Crystal  Space group  Case  Functional  Remark  Result  observed
Sr4CaO5  I4/m  Cl on O's site, site 2b at 0 0 0.5, in the growth that favours it most  r2SCAN with HSE06 band edges  further charges may be stable  defect formation energy E^f for a mid-gap Fermi level -0.15 eV  -
MgZnSe2  R3m  electrons  HSE06+SOC  -  Seebeck coefficient at 900 K and a carrier concentration of 1e+18 cm⁻³ -408 μV/K; Seebeck coefficient at 900 K and a carrier concentration of 1e+19 cm⁻³ -218 μV/K; Seebeck coefficient at 900 K and a carrier concentration of 1e+20 cm⁻³ -76 μV/K  -
Lu$_{3}$As$_{2}$Bi  P-3m1  -  MACE-MPA-0 (machine-learned potential)  -  elastic stiffness constant C$_{44}$ 55.30 GPa; Hill-averaged Poisson ratio 0.257; aggregate compressional wave velocity V$_{P}$ 3.555 km s⁻¹; transverse wave speed c$_{T}$ in a polycrystalline solid 2.034 km s⁻¹; Θ$_{D}$ (elastic) 229.7 K  -
Mo$_{2}$SrSi$_{2}$C  P4/mmm  -  r2SCAN+SOC  -  density of electronic states g(E) within roughly 0.4 eV on either side of the Fermi level 0.422 states/eV per atom  -
NaBe4As3  P4/mmm  -  MACE-MPA-0+D3(BJ) (machine-learned potential)  without LO-TO splitting  highest phonon wavenumber at q = 0 (without LO–TO splitting) 518 1/cm  -
Pd2PtB  Pmmn  -  DFT-r2SCAN  -  V$_{zz}$ at the Pd nucleus 0.96 ×10²¹ V/m²; quadrupole asymmetry parameter for palladium 0.97; Pd NQCC (absolute value) 15.3 MHz; highest ν$_{NQR}$(Pd) 4.06 MHz; V$_{zz}$ at the B nucleus 0.54 ×10²¹ V/m²; quadrupole asymmetry parameter for boron 0.41  -
GaNi$_{4}$Sc$_{2}$Ge$_{3}$  P-4m2  Zn substitutional on Ga, 1 in 4  DFT-HSE06  -  substitutional energy 0.57 eV  -
YMgInCl6  P-31c  -  r2SCAN+rVV10  -  V$_{zz}$ at the Y nucleus 1.20 ×10²¹ V/m²; quadrupole asymmetry parameter for yttrium 0.00; V$_{zz}$ at the Mg nucleus -0.109 ×10²¹ V/m²; quadrupole asymmetry parameter for magnesium 0.00; Mg NQCC (absolute value) 0.525 MHz; highest ν$_{NQR}$(Mg) 0.157 MHz  -
TlPbI3  Pnma  -  PET-MAD-S 1.6 (machine-learned potential)  -  cell volume per atom 41.7 Å^3/atom  TlPbI3 (Cmcm): volume = 40.81 Å³/atom (diffraction)
HgBaKAs  F-43m  -  DFT-HSE06  -  theoretical electronic band gap 1.11 eV  -
La4In3Ga  P4/mmm  -  DFT-r2SCAN  -  real part of the dielectric function at 633 nm -2.6; imaginary part of the dielectric constant at a wavelength of 633 nm 22  -
AlTiB$_{4}$  P6/mmm  -  DFT-r2SCAN  -  cell volume per atom 8.5 Å^3/atom  -
Al$_{3}$Cu$_{3}$Ni$_{3}$NbTi$_{2}$  Imm2  at 20 GPa  DFT-r2SCAN  -  a 4.057 Å; lattice parameter b 12.18 Å; c-axis lattice parameter 5.784 Å; mass density 7.394 g/cc; ⟨d$_{NN}$⟩ 2.459 Å; shortest center-to-vertex distance in the Ti coordination polyhedron 2.457 Å  -
Au$_{2}$Ca  Imma  -  DFT-r2SCAN  -  TCR at 300 K 0.34 % per K; specific electrical resistance at 77 K 2.9 uOhm cm; 8 nm wire resistivity at 300 K along the best of three axes 22 uOhm cm; current-weighted electron mean free path at 300 K 13 nm; Drude scattering time τ at 300 K 13 fs; electronic part of the thermal conductivity at 300 K derived from the electrical resistivity via the W–F law 56 W/mK  -
Fe$_{3}$V$_{3}$C  Fd-3m  -  DFT-r2SCAN  -  number of electrons in occupied 3d states per V atom 3.9; centre of gravity of the occupied V 3d states with respect to the Fermi energy -2.35 eV; number of electrons in occupied 3d states per Fe atom 6.8; centre of gravity of the occupied Fe 3d states with respect to the Fermi energy -2.83 eV; number of electrons in occupied 2p states per C atom 3.4; centre of gravity of the occupied C 2p states with respect to the Fermi energy -4.46 eV  -
Ir$_{3}$ZrY$_{2}$  P-3m1  -  DFT-r2SCAN  -  lightness (L*) 72; CIELAB a* 5; b* (CIELAB color) 8; chroma (C*$_{ab}$) 10  -